Formula; Space group; System; Functional; Volume [Å³ per atom]; measured
LuYCo4; #216; -; r2SCAN meta-GGA; 15.0; -
LiMgTiOsO6; #146; -; r2SCAN meta-GGA; 10.1; -
Sr2MnFeAs2F2; P42/nmc; -; r2SCAN meta-GGA; 18.8; -
AuCd; #194; -; WC; 21.6; AuCd (Pm-3m): volume = 18.30 Å³/atom (diffraction)
Li2CuHfO4; Imm2; -; r2SCAN meta-GGA; 9.8; -
CaGeSe2; #6; -; r2SCAN+rVV10; 25.1; -
HfHgGa; #187; -; DFT (PBE); 19.5; -
Ba2CaNbO5(OH); #8; -; r2SCAN meta-GGA; 14.2; -
Lu2Hf5O13; #1; -; HSE06 hybrid DFT; 11.7; -
AgLi; I41/amd; -; optB88-vdW; 16.2; AgLi (Pm-3m): volume = 15.90 Å³/atom (diffraction)
K4CuCrS4; #23; (001) plane strained biaxially by +2%; DFT-LDA; 24.2; -
SrPdBi; #62; -; r2SCAN+rVV10; 26.0; -
NaGaBr2Cl2; #63; -; r2SCAN+rVV10; 29.8; -
rock salt yttrium monoselenide; -; (001) plane strained biaxially by +1%; r2SCAN meta-GGA; 24.3; unstrained YSe (Fm-3m): volume = 23.19 Å³/atom (diffraction)
CsIrS2; #160; -; r2SCAN meta-GGA; 22.6; -
beta-trisilicon tetranitride; -; -; r2SCAN meta-GGA; 10.4; volume = 10.39 Å³/atom (200 K, diffraction)
elemental bismuth-I; -; -; SevenNet-0 (machine-learned potential); 35.9; volume = 35.38 Å³/atom (diffraction)
Ge2STe; #160; -; rev-vdW-DF2; 23.8; -
NbTa2VC4; #123; -; DFT (PBE); 10.8; -
Sc4Se3N; #221; -; PET-OMAD-S (machine-learned potential); 17.6; -
Pd2In3; P-3m1; -; PET-OMat-S (machine-learned potential); 20.8; -
ZrIn3; #221; -; r2SCAN meta-GGA; 22.4; -
CaGeN2; R-3m; -; r2SCAN meta-GGA; 17.7; -
Li2AlO2F; #194; -; r2SCAN meta-GGA; 8.0; -
β-tin Si; I41/amd; -; PET-OMat-S (machine-learned potential); 15.3; Si (Fd-3m): volume = 20.02 Å³/atom (diffraction)
Sr3(CN2)2Te; #164; -; r2SCAN meta-GGA; 21.2; -
K4AuIn12Bi10; #217; -; r2SCAN+rVV10; 35.4; -
FeRh2; #139; -; r2SCAN meta-GGA; 13.8; -
BaCd2Ge2; I4/mmm; -; r2SCAN meta-GGA; 25.1; volume = 25.03 Å³/atom (298 K, diffraction)
Heusler LiNi2Sn; -; -; DFT (PBE); 13.6; volume = 13.25 Å³/atom (diffraction)
strontium dichloride; #129; -; r2SCAN+rVV10; 26.2; SrCl2 (Fm-3m): volume = 28.23 Å³/atom (diffraction)
OsIrCu2Zn4; #38; -; r2SCAN meta-GGA; 13.0; -